First-principles data

Crystal, Space group, Case, Functional, Result, observed
Li2NiGa2, "R3m, rhombohedral", -, r2SCAN, density 5.45 g/cm³; cohesive energy 2.98 eV/atom; states at Fermi level 0.35 per eV per atom, -
cesium trifluoride, "R-3m, rhombohedral", -, HSE06, calculated least direct gap 4.10 eV, -
Y2Bi2Te3, "R-3m, rhombohedral", -, r2SCAN+D4, net moment 0.0 μB/atom, -
potassium thioantimonate, "I-43m, cubic", -, DD-r2SCANH with spin-orbit coupling, calculated band gap 4.6 eV, -
SrTa2N4, P2/m, -, r2SCAN, volume 15 Å³/atom, -
Zn3InGaS5, "R3m, rhombohedral", -, r2SCAN+rVV10, energy of formation -0.8 eV/atom, -
CoNi4Ga6, "P4/mmm, tetragonal", -, r2SCAN, bulk modulus 159 GPa, -
hawleyite (cadmium sulfide), -, "[111] axis strained by +3.6%, remaining dimensions unchanged", HSE06@PBE, calculated smallest direct gap 1.873 eV, unstrained CdS (F-43m): band gap 2.5 eV